Simulation summary

Q: What does r²SCAN+rVV10 give for Ge3Sb4 in R-3m?
A: The formation energy is 0.19 eV atom⁻¹.

Task: estimate the HSE result for Mn(OH)F in R3m.
Answer: calculated bandgap 4.02 eV

Q: What does r²SCAN+rVV10 give for Tl2SbCl5 in C2, #5?
A: The calculated minimum direct energy gap is 2.55 eV and the calculated band gap with SOC is 2.43 eV.

Task: estimate the r²SCAN result for Tl2Rh2SnS6 in P-31m, #162.
Answer: EFG tensor eigenvalue Vzz for Tl -10.4 ×10²¹ V/m², ηQ(Tl) 0.00, EFG tensor eigenvalue Vzz for Rh 1.71 ×10²¹ V/m², ηQ(Rh) 0.00, EFG tensor eigenvalue Vzz for Sn 7.88 ×10²¹ V/m² and ηQ(Sn) 0.00

Task: estimate the r²SCAN result for NpO2Cl2 in Pnma, #62.
Answer: me* (DOS) 19 m₀, conduction-band effective DOS at 300 K 2e+21 cm⁻³, ΔE to next CB (same spin) 0.00 eV, hole density-of-states effective mass 28 m₀, NV (300 K) 3.6e+21 cm⁻³ and VB1–VB2 splitting in the spin channel of the VBM 0.00 eV

Task: estimate the r²SCAN result for Cu2PdF8 in P2_1/c, #14.
Answer: VB1–VB2 splitting in the spin channel of the VBM 0.00 eV

Task: estimate the r²SCAN result for ScPt2Sn in Cmcm.
Answer: R(450 nm) 43 %, R(550 nm) 50 %, R(633 nm) 48 % and R(650 nm) 49 %

Task: estimate the r²SCAN+U result for SrMn2F6 in C2/m, #12.
Answer: phonon free energy Fph(50 K) 42 meV/atom, phonon free energy Fph(100 K) 39 meV/atom, phonon free energy Fph(200 K) 23 meV/atom, phonon free energy Fph(298 K) -2 meV/atom, phonon free energy Fph(600 K) -119 meV/atom and phonon free energy Fph(1000 K) -333 meV/atom

Task: estimate the r²SCAN result for Sr2Zn3In6 in P-62m, #189 (remark: metallic, and in good metals electrons carry most of the heat).
Answer: B/G ratio 1.81, longitudinal speed of sound 3.62 km/s, transverse speed of sound 2.04 km/s, vm 2.27 km/s, Debye temperature TD 231 K and minimal lattice thermal conductivity (k_min) 0.50 W m-1 K-1

Task: estimate the r²SCAN + SOC result for Sc4CoNi2 in R-3m, #166.
Answer: mL(Ni) with spins along the a direction 0.004 μ_B

Task: estimate the r²SCAN+U result for Sr2TiReO6 in Fm-3m, #225.
Answer: crystal density 6.84 g/cm3 and energy relative to competing phases 24 meV/atom

Task: estimate the r²SCAN result for NaLa2(CO3)3F in P-6m2, #187 (at T = 300 K).
Answer: lattice thermal conductivity 2.5 W m-1 K-1, lattice thermal conductivity without isotope scattering 2.5 W m-1 K-1, lattice contribution to the thermal conductivity with 100 nm grains 2.1 W m-1 K-1, thermal diffusivity α (lattice only) 1.1 mm²/s and constant-volume heat capacity 2.25 MJ/(m³ K)

Task: estimate the r²SCAN+rVV10 result for orthorhombic Zr3AlN(010)/hexagonal MgB2(10-10).
Answer: separation work 5.22 J/m^2, shortest interatomic distance across the interface 2.17 Å and contact potential difference -0.57 eV

Task: estimate the rev-vdW-DF2 result for Bi4As2Se3 in P-3m1, #164.
Answer: formation energy -0.20 eV atom⁻¹

Q: What does r²SCAN give for Tl3MgCd2F9 in P-3m1, #164?
A: The me* in the ab plane is 0.58 m₀ and the effective electron mass in the c direction is 0.55 m₀.

Task: estimate the r²SCAN result for ilmenite-type cadmium metagermanate.
Answer: lowest optical-branch frequency at the BZ center (negative for an imaginary mode) 113.6 cm-1, relative permittivity εr (electronic contribution, averaged over directions) 4.200, long-wavelength refractive index n∞ averaged over polarisation directions 2.050 and birefringence Δn (ne − no) 0.008

Q: What does r²SCAN+U give for Tl2Ra2Cu2HgO8 in I4mm, #107?
A: The mean atomic volume is 15.1 Å³/atom.

Q: What does r²SCAN give for hexagonal Mn5Ge3 in P6_3/mcm, #193 (+2.4% biaxial (0001) strain at constant perpendicular cell length)?
A: The electronic density of states near the Fermi level (within about 0.4 eV) is 0.427 states/eV per atom, the spin polarisation of the electronic states near the Fermi level is -21.75 % and the highest spin moment of any atom is 3.458 μ_B.
In the lab, unstrained Mn5Ge3 (hexagonal Mn5Si3-type (D8_8), P63/mcm) shows an ordered moment of 2.35 μB (powder, for Mn, 50 K, vibrating sample magnetometry).

Q: What does r²SCAN+rVV10 give for BeMoO4 (beryllium molybdate) in I-4, #82?
A: The net magnetic moment μ is 0.00 Bohr magnetons per atom.

Q: What does r²SCAN+rVV10 give for P4S6 (tetraphosphorus hexasulfide) in P2_1/m, #11?
A: The ε_STH − ε_VBM is 0.53 eV and the self-trapping energy EST of a hole is 0.092 eV.

Task: estimate the HSE06 + SOC result for holes in the valence band of Ba3(PO4)2 (tribarium phosphate) in R-3m, #166.
Answer: Seebeck coefficient (1e+18 cm⁻³ doping, 900 K) 832 μV K⁻¹, Seebeck coefficient (1e+19 cm⁻³ doping, 900 K) 634 μV K⁻¹, Seebeck coefficient (1e+20 cm⁻³ doping, 900 K) 436 μV K⁻¹ and Seebeck coefficient (1e+21 cm⁻³ doping, 900 K) 240 μV K⁻¹

Q: What does HSE give for Ca6HfS8 in Fm-3m, #225?
A: The mean atomic volume is 24.1 Å³/atom.

Q: What does r²SCAN give for Cu3MoN4 in Pmn2_1, #31?
A: The electronic density of states near the Fermi level (within about 0.4 eV) is 0.713 states/eV per atom.

Task: estimate the HSE result for GaPCl in R-3m.
Answer: calculated bandgap 1.72 eV